Simulation summary

- Ba₂LaNbO₆ in C2/m, under uniaxial strain of +2% in the [100] direction, other dimensions fixed: LC-ωPBE (remark: without LO-TO splitting) ω_max(Γ) 793 1/cm
- Hf₂SnS₃Se₃ in P3m1: rVV10 (remark: without LO-TO splitting) ω_max(Γ) 325 1/cm
- Sr₆TaO₈ in Fm3̄m: r2SCAN (remark: without LO-TO splitting) ω_max(Γ) 673 1/cm
- InGa₄N₃As₂ in R3m: MACE-MPA-0 (machine-learned potential) (remark: without LO-TO splitting) ω_max(Γ) 495 1/cm
- MnFe₂Pb₃ in Cmmm: HSE06 (remark: without LO-TO splitting) ω_max(Γ) 217 1/cm
- ErOF in R3̄m: r2SCAN (remark: without LO-TO splitting) ω_max(Γ) 496 1/cm
- B6C in R-3m: r2SCAN (remark: without LO-TO splitting) ω_max(Γ) 1212 1/cm
- Sr₃Zn₂Sn₄ in C2/m: PET-MAD-S 1.6 (machine-learned potential) (remark: without LO-TO splitting) ω_max(Γ) 174 1/cm
- ordered Hf₀.₅Ti₀.₅Ru in Fm3̄m, ε_biax = +2.4% in the (001) plane: r2SCAN (remark: without LO-TO splitting) ω_max(Γ) 240 1/cm
- cubic BAs, under uniaxial strain of +3% in the [001] direction, other dimensions fixed: PET-MAD-S 1.6 (machine-learned potential) (remark: without LO-TO splitting) ω_max(Γ) 655 1/cm [experiment: unstrained BAs (zinc blende, F-43m): highest zone-centre phonon 697.7 cm⁻¹ (single crystal, Raman spectroscopy)]
- TiAu5 in Cmmm, at 10 GPa: CHGNet 0.3.0 (machine-learned potential) (remark: without LO-TO splitting) ω_max(Γ) 176 1/cm
- Zr₃Pd₃Sb₄ in I4̄3d: r2SCAN (remark: without LO-TO splitting) ω_max(Γ) 234 1/cm